scheelite-type barium tungstate [I4<sub>1</sub>/a]; rev-vdW-DF2; isotropic shear modulus: 26.0 GPa; isotropic Young's modulus: 68.4 GPa; isotropic Poisson's ratio: 0.316; elastic constant C11: 97.4 GPa; elastic constant C12: 56.7 GPa; elastic constant C13: 43.1 GPa
NbMnSi [Pnma]; r2SCAN; density: 6.90 g/cm³; energy above competing phases: -72 meV/atom; cohesive energy: 5.39 eV/atom; states at Fermi level: 0.30 per eV per atom
Pd<sub>8</sub>Si [Cmcm]; r2SCAN; volume: 15 Å³ per atom
Cu<sub>3</sub>HfTe<sub>4</sub> [P-43m]; r²SCAN+rVV10; shear modulus: 18.1 GPa; Young's modulus: 46.8 GPa; Poisson ratio: 0.29; density: 7.06 g/cm³; hydrostatic bulk modulus: 37.2 GPa; universal anisotropy index: 0.01
HfSiO4 [I41/amd], P on Si's site next to a vacancy of Si; HSE06 (remark: P_Si–v_Si(+1) can rearrange into a lower defect; P_Si–v_Si can rearrange into a lower defect; v_Si(0) can rearrange into a lower defect; v_Si can rearrange into a lower defect); binding energy (positive if they attract) (P_Si(+1) + v_Si(0) → P_Si–v_Si(+1)): 0.11 eV
Fe<sub>3</sub>VSb<sub>2</sub>(PO<sub>4</sub>)<sub>6</sub> [P1]; r²SCAN+U; electrons per atom (filled shells, Fe 3d): 5.6; band centre from the valence band top (filled shells, Fe 3d): -7.21 eV; electrons per atom (filled shells, V 3d): 3.0; band centre from the valence band top (filled shells, V 3d): -2.18 eV; electrons per atom (filled shells, Sb 5s): 1.7; band centre from the valence band top (filled shells, Sb 5s): -7.51 eV
rock-salt strontium oxide [Fm-3m]; DD-r²SCANH with spin-orbit coupling; calculated band gap: 6.1 eV; vs lab value: band gap 5.7 eV
CoSi<sub>2</sub> deposited on Si(110), with Zr segregated at the interface; r2SCAN; interface energy: 0.67 J/m²
Cu3VSe4 [P-43m], Mg on Cu's site; r²SCAN with HSE06 band edges; unpaired electrons (charge +1): 0.00; unpaired electrons (charge 0): 1
FrBa<sub>2</sub>F<sub>5</sub> [I4/mmm], on the lattice of FrPb2F5; PBEsol; lowest optical phonon at the zone centre (negative if imaginary): -81.52 cm⁻¹; mean electronic relative permittivity: 2.675; long-wavelength refractive index (mean over directions): 1.635; birefringence (extraordinary less ordinary index): -0.024
BiCu3O2(SeO3)2I [Pmmn]; r²SCAN with spin–orbit coupling; spin magnetisation: 0.15 T
Cu2CdO4 [I41/a], at 600 K; r2SCAN; lattice thermal conductivity: 4.5 W/(m K); isotopically pure lattice thermal conductivity: 4.5 W/(m K); lattice thermal conductivity in 100 nm grains: 3.5 W/(m K); lattice thermal diffusivity: 1.2 mm²/s; isochoric heat capacity: 3.60 MJ/(m³ K); heat capacity weighted anharmonic linewidth percent of frequency: 3.2
Sr<sub>2</sub>CaIn<sub>2</sub>Sb<sub>4</sub> [C2/m]; PBEsol; formation energy: -0.7 eV per atom
cubic MgTe<sub>2</sub>(110) on top of monoclinic As<sub>2</sub>S<sub>3</sub>(010); r²SCAN+rVV10; work of separation: 0.27 J/m²; shortest distance across: 2.75 Å; interface dipole: 0.19 eV
spinel MgSc2Se4 [Fd-3m]; GW (G0W0@r²SCAN); calculated band gap: 2.8 eV; vs lab value: optical gap 2.3 eV (a weak edge, below a stronger one near 2.8 eV, at 295 K, from a Tauc plot of absorption, on a powder)
CaPdAu<sub>11</sub> [C2/m]; r2SCAN; electrons per atom (filled shells, Pd 4d): 9.5; band centre from the Fermi level (filled shells, Pd 4d): -2.53 eV; electrons per atom (filled shells, Au 5d): 9.8; band centre from the Fermi level (filled shells, Au 5d): -4.18 eV